DFT results

## 2H-zinc monosulfide, +2.4% uniaxial strain along [11-20]
PET-MAD-S 1.6 (machine-learned potential) results
cell volume per atom: 20 Å³ per atom
lab value: unstrained ZnS (P63mc): volume 19.81 Å³/atom (diffraction)

## AlGa$_3$P$_2$Sb$_2$ (space group P3m1)
WC results
cell volume per atom: 25 Å³ per atom